Gadolinium (Gd)
Electron affinity: 20 kJ/mol

Terbium (Tb)
Electron affinity: 13 kJ/mol

Dysprosium (Dy)
Electron affinity: 1.5 kJ/mol

Ytterbium (Yb)
Electron affinity: no stable anion

Lutetium (Lu)
Electron affinity: 23 kJ/mol

Hafnium (Hf)
Electron affinity: 17 kJ/mol

Tantalum (Ta)
Electron affinity: 32 kJ/mol

Tungsten (W)
Electron affinity: 79 kJ/mol

Rhenium (Re)
Electron affinity: 5.8 kJ/mol

Osmium (Os)
Electron affinity: 104 kJ/mol